Calculated properties

Compound; Symmetry; System; observed; Functional; Result
Tl2IBr; P63/mmc; temperature: 300; -; self-consistent phonons (a learned potential corrected by PBEsol, on DFT's structure as the potential relaxed it when warm); "SCPH phonon entropy at 300 K using a machine-learned potential corrected to PBEsol 250.8 J/(mol K); dynamical stabilization temperature (SCPH, PBEsol-corrected potential) 0.0 K"
ZnPdPt2O6; Cmmm, No. 65; -; -; PBEsol, quasi-harmonic to first order, at constant pressure; heat capacity at constant pressure at 300 K by PBEsol 185 J/(mol K)
monoclinic aluminum niobate (AlNbO4); -; -; heat capacity 98.88 J/(mol K) (polycrystal, 273 K, DSC); PBEsol, quasi-harmonic to first order, at constant pressure; heat capacity at constant pressure at 300 K by PBEsol 106.8 J/(mol K)
indium(I) iodide (InI); Cmcm, No. 63; at p = 4 GPa; InI (Cmcm) at ambient pressure: linear thermal expansion coefficient 66 10⁻⁶/K (along c, 298 to 498 K, X-ray diffraction), heat capacity 52.7 J/(mol K) (single crystal, 300 K), standard entropy 130 J/(mol K) (298 K); PET-OMAD-S (machine-learned potential); "lowest zone-center optical phonon frequency (negative if imaginary) 34.60 1/cm; direction-averaged CLTE at 300 K 19.48 ppm/K; mode-averaged Grüneisen parameter at T = 300 K 1.788; heat capacity at 300 K under constant pressure 50.82 J/(mol K); third-law entropy at 298.15 K 104.62 J/(mol K)"
Cs2HgCl4; Ama2; -; -; PET-MAD, harmonic (on a structure that the potential relaxed and DFT didn't); "edge ratio ν_high/ν_low of the lowest-lying vibrational band gap predicted by an ML potential (1 for a gapless spectrum) 1.16; MLIP zero-point energy E_ZPE 17.9 meV per atom; vibrational contribution to the entropy at T = 298 K (ML potential) 361.9 J/(mol K); lattice specific heat C_v at 298 K (harmonic phonons, ML potential) 170.1 J/(mol K)"
RbLi6Se3; P-3m1, No. 164; -; -; PET-MAD, harmonic (on a structure that the potential relaxed and DFT didn't); "edge ratio ν_high/ν_low of the lowest-lying vibrational band gap predicted by an ML potential (1 for a gapless spectrum) 1.16; MLIP zero-point energy E_ZPE 41.7 meV per atom; vibrational contribution to the entropy at T = 298 K (ML potential) 298 J/(mol K); lattice specific heat C_v at 298 K (harmonic phonons, ML potential) 222 J/(mol K)"
CdZnSSe; P3m1; -; -; DFT (PBEsol); third-law entropy at 298.15 K 149.04 J/(mol K)
La4SbP3; Pm-3m, No. 221; -; -; DFT (PBEsol); "direction-averaged CLTE at 300 K 10.23 ppm/K; mode-averaged Grüneisen parameter at T = 300 K 1.573; heat capacity at 300 K under constant pressure 193.28 J/(mol K); third-law entropy at 298.15 K 290.48 J/(mol K)"
KGeBr3; P213; -; -; PET-MAD, harmonic (on a structure that the potential relaxed and DFT didn't); "edge ratio ν_high/ν_low of the lowest-lying vibrational band gap predicted by an ML potential (1 for a gapless spectrum) 1.06; MLIP zero-point energy E_ZPE 17.2 meV per atom; vibrational contribution to the entropy at T = 298 K (ML potential) 259.0 J/(mol K); lattice specific heat C_v at 298 K (harmonic phonons, ML potential) 122.0 J/(mol K)"
lithium hexafluorosilicate (Li2SiF6); P321, No. 150; -; -; r2SCAN, quasi-harmonic to first order, at constant pressure, with the electrons' part, if any; C_P (r²SCAN, T = 300 K) 176.4 J/(mol K)
LiBiSe2; R-3m, No. 166; -; -; DFT (PBEsol); third-law entropy at 298.15 K 163.80 J/(mol K)
Cu4HfS4; P-43m, No. 215; -; -; PBEsol, quasi-harmonic to first order, at constant pressure, with the electrons' part, if any; heat capacity at constant pressure at 300 K by PBEsol 210.6 J/(mol K)
Li3AgCl4; Pm-3m, No. 221; -; -; DFT (PBEsol); "direction-averaged CLTE at 300 K 39.63 ppm/K; third-law entropy at 298.15 K 293.28 J/(mol K)"
CsNaPO3F; P21/m; -; -; PBEsol, harmonic, at constant volume; isochoric heat capacity at T = 298 K from harmonic lattice dynamics (DFT-PBEsol) 132.3 J/(mol K)
Y2TlAg; Fm-3m, No. 225; -; -; PET-OMAD-S (machine-learned potential); "direction-averaged CLTE at 300 K 16.35 ppm/K; mode-averaged Grüneisen parameter at T = 300 K 1.903; heat capacity at 300 K under constant pressure 100.68 J/(mol K); third-law entropy at 298.15 K 194.20 J/(mol K)"
β-tin; -; mu star: 0.09; Sommerfeld coefficient 1.82 mJ/(mol K²) (white, low-temperature calorimetry); r2SCAN, with the coupling to phonons; Sommerfeld constant γ from r2SCAN 1.84 mJ/(mol K²)